Experimental results

Experiment gives SrRu4Sb12 (filled skutterudite, Im-3, Z = 2) a unit cell volume of 801.5 Å³. Experiment gives V3Ge (β-W type, Pm-3n, Z = 2) a unit cell volume of 107.8 Å³. Experiments find that CsFeO2 (Pbca, Z = 16, 306 K, neutron powder diffraction) has a unit cell volume of 1180 Å³. Experiment gives LaCd2Ni (Cmcm, 16 atoms per cell, X-ray powder and single-crystal diffraction) a unit cell volume of 347 Å³.